Simulation summary

| formula | space group | theory | result | experiment |
|---|---|---|---|---|
| Ni₂IrSn₄ | C2/m | DFT-r2SCAN | C11 211 GPa; C12 84.0 GPa; C13 87.3 GPa; C22 183 GPa; C23 103 GPa; C33 178 GPa | - |
| Ag₄Zn₂Sn | I4/mmm | DFT-r2SCAN | C11 100 GPa; C12 90.4 GPa; C13 64.8 GPa; C33 141 GPa; C44 9.0 GPa; C66 15.4 GPa | - |
| Ta₆NiSn₂ | P6̄2m | DFT-r2SCAN | C11 281 GPa; C12 149 GPa; C13 136 GPa; C33 266 GPa; C44 79.5 GPa | - |
| VCl₅ | P1̄ | r²SCAN+rVV10 | C11 26.6 GPa; C12 6.3 GPa; C13 9.9 GPa; C22 28.1 GPa; C23 8.4 GPa; C33 31.9 GPa | - |
| NiHf2S4 | Cm | DFT-r2SCAN | C44 64.1 GPa; C55 53.6 GPa; C66 31.4 GPa; C15 -1.3 GPa; C25 2.6 GPa; C35 -20.4 GPa | - |
| ZnNi2WO6 | R3 | r²SCAN+U | C11 245 GPa; C12 102 GPa; C13 62.9 GPa; C33 189 GPa; C44 37.5 GPa; C14 19.3 GPa | - |
| AgIn₂F₇ | R3̄m | DFT-r2SCAN | C11 131 GPa; C12 94.9 GPa; C13 58.8 GPa; C33 146 GPa; C44 25.6 GPa; C14 9.9 GPa | - |
| CsNd₂Ag₃Te₅ | Cmcm | r²SCAN+rVV10 | C44 20.2 GPa; C55 18.7 GPa; C66 18.2 GPa | - |
| Y₃Pt₂Ga₄ | C2/m | DFT-r2SCAN | C46 -4.6 GPa | - |
| NbRhGa | P6₃/mmc | DFT-r2SCAN | C11 337 GPa; C12 163 GPa; C13 118 GPa; C33 372 GPa; C44 44.3 GPa | - |
| Ti₄GeSiC₂ | P6̄m2 | DFT-r2SCAN | C11 312 GPa; C12 79.7 GPa; C13 106 GPa; C33 328 GPa; C44 137 GPa | - |
| NbVMo₃ | Cmcm | DFT-r2SCAN | C11 352 GPa; C12 148 GPa; C13 215 GPa; C22 424 GPa; C23 146 GPa; C33 349 GPa | - |
| C₁₂H₄B₂Br₂Cl₄ | C2/c | r²SCAN+rVV10 | C44 5.8 GPa; C55 11.4 GPa; C66 3.8 GPa; C15 -1.1 GPa; C25 4.0 GPa; C35 -1.0 GPa | - |
| LaFeGe₂ | P1̄ | DFT-r2SCAN | C44 53.9 GPa; C55 48.6 GPa; C66 36.9 GPa; C14 10.2 GPa; C15 1.7 GPa; C16 7.4 GPa | - |
| double perovskite Cs₂NaErCl₆ | - | r²SCAN+rVV10 | C11 51.9 GPa; C12 11.8 GPa; C44 11.9 GPa | - |
| W5Pt3 | Cmmm | DFT-r2SCAN | C44 195 GPa; C55 260 GPa; C66 197 GPa | - |
| LuPS4 | P21/c | r²SCAN+rVV10 | C11 32.1 GPa; C12 14.9 GPa; C13 25.0 GPa; C22 72.7 GPa; C23 8.7 GPa; C33 56.2 GPa | - |
| C₆H₆N₄ | P2₁/c | r²SCAN+rVV10 | C11 34.7 GPa; C12 14.5 GPa; C13 25.2 GPa; C22 28.7 GPa; C23 17.9 GPa; C33 25.2 GPa | - |
| Ca₂Rh₄SnGe₃ | P4̄m2 | DFT-r2SCAN | C11 158 GPa; C12 99.0 GPa; C13 107 GPa; C33 164 GPa; C44 36.3 GPa; C66 55.1 GPa | - |
| alpha-quartz-type GaAsO₄ | - | DFT-r2SCAN | C11 54.9 GPa; C12 22.5 GPa; C13 24.2 GPa; C33 98.6 GPa; C44 28.3 GPa; C14 -0.5 GPa | C11 59.32 GPa (single crystal, Brillouin spectroscopy), C12 21.1 GPa (single crystal, Brillouin spectroscopy), C33 103.5 GPa (single crystal, Brillouin spectroscopy), C44 30.7 GPa (single crystal, Brillouin spectroscopy) |
| Sc₂RhAg | P4/mmm | DFT-r2SCAN | C11 132 GPa; C12 107 GPa; C13 97.3 GPa; C33 124 GPa; C44 44.8 GPa; C66 38.1 GPa | - |
| Ti₆Ga₂C | P6̄2m | DFT-r2SCAN | C11 264 GPa; C12 69.7 GPa; C13 95.9 GPa; C33 248 GPa; C44 119 GPa | - |
| Ca₂Mg₃Pt₂Sn | Cm | DFT-r2SCAN | C44 49.6 GPa; C55 25.3 GPa; C66 31.4 GPa; C15 -1.8 GPa; C25 2.8 GPa; C35 2.9 GPa | - |
| ScIr₂Zn | P4/mmm | DFT-r2SCAN | C11 293 GPa; C12 155 GPa; C13 148 GPa; C33 323 GPa; C44 98.6 GPa; C66 120 GPa | - |